Simulation summary

compound, symmetry, system, functional, result, experiment
LuBi2O4I, P4/mmm, -, r2SCAN, average volume per atom 18.2 A^3/atom, volume 17.89 Å³/atom (diffraction)
LaAuGa, P6̄2m, no spin, r2SCAN, calculated band gap 0.00 eV, -
ZnCd3Te4, P-43m, -, PBEsol, "energy of mixing ΔE_mix (reference states: ZnTe and CdTe, both in space group F4̄3m) 6.781 meV per atom", -
Ga₃NO₃, R3̄m, "+2% uniaxial strain along [11-20], other dimensions held", HSE06@PBE, calculated band gap 2.83 eV, -
Be₃AsP, I2₁2₁2₁, -, r²SCAN+rVV10, average volume per atom 13.8 A^3/atom, -
CsAu₂Sn₂, I4/mmm, -, r2SCAN, total magnetic moment per atom 0.00 μB/atom, -
fcc NiH, -, -, r2SCAN, average volume per atom 6.2 A^3/atom, -
KIO3, P1, -, "r²SCAN, of the electrons alone, at long wavelengths", refractive index n 1.787; Δn 0.047, "KIO3 (triclinic, P1): refractive index 1.6959 (single crystal, at 589 nm, least principal value, 298 K)"
fluorite-type PtSn₂, Fm3̄m, +1.5% uniaxial strain along [111], r2SCAN, calculated band gap 0.00 eV, -
rutile-type IrO₂, -, -1.5% biaxial strain in the (100) plane, r2SCAN, N(E) within ~0.2 eV of EF 0.473 states/eV per atom; polarization-averaged intraband plasma energy 3.947 eV; ρ × λ (directional average) 11.84 10⁻¹⁶ Ω m²; strain-induced change in total energy 5.286 meV per atom; average in-plane stress (σxx + σyy)/2 (tensile > 0) -5.324 GPa, -
CdZnO₂, I4₁/amd, on the lattice of MgZnO2, r2SCAN, mean NN distance 2.001 angstrom; mean distance between the cadmium site and the 6 closest atoms 2.180 angstrom, -
Bi₂PoTe₂, P3̄m1, -, r²SCAN+D4, formation energy per atom -0.21 eV per atom, -
Hg₂AlF₅·2H₂O, I4cm, -, r²SCAN+rVV10, formation energy per atom -1.99 eV per atom, -
zinc blende AlP, -, -1% uniaxial strain along [001], PBEsol, hole effective mass (harmonic mean over directions) 0.346 m₀; strain-induced change in total energy 0.535 meV per atom; uniaxial stress (tension positive) -0.805 GPa, -
BaAgP3O9, P212121, -, r²SCAN+rVV10, total magnetic moment per atom 0.00 μB/atom, -
BaAc3Au4, Pm, -, r²SCAN+rVV10, crystal density 10.96 g/cm³; ΔE vs. competing phases 20 meV per atom; cohesive energy 4.45 eV per atom; total DOS at the Fermi energy 0.83 per eV per atom, -
hexagonal NiSe, P63/mmc, -, PBEsol, phonon resistivity ρph perpendicular to c at T = 300 K 30.66 μΩ·cm; 300 K lattice-scattering resistivity along c 18.86 μΩ·cm; e-ph coupling constant 0.691; mean free path of electrons at 300 K 4.152 nm, -
LaNiCu4, P-6m2, -, r2SCAN, formation energy per atom -0.17 eV per atom, LaNiCu4 (P6/mmm): formation enthalpy -93.3 kJ/mol (298 K)
Ti₂Sn, P6₃/mmc, -, r2SCAN, crystal density 6.52 g/cm³; cohesive energy 4.58 eV per atom; total DOS at the Fermi energy 0.26 per eV per atom, -
Mn₂Ni₃Sb₂, Pn3̄m, -, r2SCAN, crystal density 8.23 g/cm³; ΔE vs. competing phases 120 meV per atom; cohesive energy 3.86 eV per atom; total DOS at the Fermi energy 0.58 per eV per atom, -
Sr₃WP₄, I4̄3m, -, PBE, average volume per atom 26.2 A^3/atom, -
Hf₂ZrS₅Te, Cm, "sheet, 2 layers", PBE+D3(BJ), cleavage energy 0.40 J/m², -
Hf4TaNb3O18, P1, -, r²SCAN+rVV10, crystal density 9.18 g/cm³; ΔE vs. competing phases 9 meV per atom; cohesive energy 7.49 eV per atom, -
MgNi2GaGe, P3m1, "(01-11) surface, no spin", r2SCAN, E_surf 1.31 J/m², -